Computed values

Task: estimate the HSE06 result for alpha-tin selenide.
Answer: computed least direct gap 1.39 eV
Experiment gives it a smallest direct gap of 1.3 eV (bulk).

Q: What does PBEsol give for trigonal RbLiCdO$_{2}$ (rubidium lithium cadmium oxide) (space group P3m1, No. 156)?
A: The hole mass (harmonic mean over directions) is 0.925 m_e, the shear modulus (Hill average) is 30.31 GPa, the Young's modulus (Hill average) is 78.18 GPa, the elastic constant C11 is 93.01 GPa and the elastic constant C12 is 36.80 GPa.

Q: What does r2SCAN+U give for monoclinic CuFeAsO$_{6}$ (space group C2/c, No. 15)?
A: The gap slope with pressure is -31.5 meV/GPa, the computed gap slope with log volume is 3.75 eV, the computed least direct gap slope with log volume is 3.53 eV, the log moment slope with log volume is 0.19 and the hydrostatic bulk modulus is 119 GPa.

Task: estimate the r2SCAN result for tetragonal ytterbium phosphate (space group I4$_{1}$/amd, No. 141).
Answer: log moment slope with log volume 0.02 and hydrostatic bulk modulus 151 GPa
Measurements on YbPO4 (I41/amd) find a bulk modulus of 150 GPa (powder, high-pressure X-ray diffraction).

Task: estimate the r2SCAN+rVV10 result for YbAuBi (space group P63mc).
Answer: colour CIELAB (L*) 76, colour CIELAB (a*) -1, colour CIELAB (b*) -5 and colour CIELAB (C*) 5

Task: estimate the r2SCAN+rVV10 result for cubic MgO (100) covered by tetragonal BaNb$_{7}$O$_{9}$ (001).
Answer: shortest distance across 2.17 Å and interface dipole 0.192 eV

Q: What does r2SCAN give for orthorhombic Zr-Ir-Cu compound Zr$_{3}$Ir$_{2}$Cu (space group Cmmm, No. 65)?
A: The volume is 17.7 Å³/atom.

Task: estimate the r2SCAN+rVV10 result for rhombohedral GaSiSe (space group R-3m, No. 166).
Answer: rms displacement along one axis at 298 K (Ga) 0.100 Å, rms displacement along one axis at 298 K (Si) 0.091 Å and rms displacement along one axis at 298 K (Se) 0.097 Å

Q: What does r2SCAN give for rhombohedral CoRuF$_{6}$ (cobalt ruthenium fluoride) (space group R-3, No. 148)?
A: The bulk modulus is 34 GPa.

Q: What does r2SCAN give for hexagonal La-Cu-Zn compound LaCuZn$_{4}$ (space group P-6m2, No. 187)?
A: The volume is 17.3 Å³/atom.

Q: What does r2SCAN give for trigonal CdZn$_{4}$S$_{5}$ (cadmium zinc sulfide) (space group P3m1, No. 156)?
A: The binding energy of a hydrogen-like donor is 47.8 meV, the orbital radius of a hydrogen-like donor is 17.4 Å and the static permittivity that screens a point charge is 8.6.

Q: What does r2SCAN give for Y3Ni4B4C3 (space group I4/mmm)?
A: The vibrational free energy (50 K) is 70 meV/atom, the vibrational free energy (100 K) is 68 meV/atom, the vibrational free energy (200 K) is 60 meV/atom, the vibrational free energy (298 K) is 44 meV/atom, the vibrational free energy (600 K) is -40 meV/atom and the vibrational free energy (1000 K) is -207 meV/atom.